First-principles data

We ran r2SCAN on HfP2Y in R-3m, no. 166 and found that its compression modulus is 119 GPa.
When As2CuPtSr2 in P-6m2, no. 187 is calculated with PET-MAD-S 1.6 (machine-learned potential), the compression modulus is 64 GPa.
We ran r2SCAN on Heusler Co2ZrSn in Fm-3m and found that its compression modulus is 162 GPa.
We ran r2SCAN on Ag4AlLa2Zn3 in P-4m2, no. 115 and found that its compression modulus is 77 GPa.
When AlB2-type vanadium diboride is calculated with PBEsol, the compression modulus is 301 GPa. Measurements on VB2 (P6/mmm) find a bulk modulus of 262 GPa (high-pressure X-ray diffraction).
When Hf3Rh12Sc in P4/mmm, no. 123 is calculated with r2SCAN, the compression modulus is 230 GPa.
When CuScTi in Cmmm, no. 65 is calculated with PET-OMat-S (machine-learned potential), the compression modulus is 88 GPa.
We ran r2SCAN+rVV10 on BaCa2I6 in P-31m, no. 162 and found that its compression modulus is 20 GPa.
When AsC2GeHf4 in P-6m2, no. 187 is calculated with r2SCAN, the compression modulus is 171 GPa.
When Cd5HgSe3Te3 in P3m1, no. 156 is calculated with PBEsol, the compression modulus is 45 GPa.
We ran LDA on Be5Zn in F-43m and found that its compression modulus is 128 GPa.
We ran r2SCAN on CoCuNiTi in Pmmm, no. 47 and found that its compression modulus is 204 GPa.
We ran PET-OMat-S (machine-learned potential) on Ir2La2LiMgSi4 in C222, no. 21 and found that its compression modulus is 109 GPa.
When kesterite-type CZTSe is calculated with r2SCAN, the compression modulus is 64 GPa.
We ran r2SCAN+rVV10 on ScWN2 in P-1 and found that its compression modulus is 300 GPa.
We ran r2SCAN on ordered Sn0.5Ge0.5F3 in C2/c, no. 15 and found that its compression modulus is 22 GPa.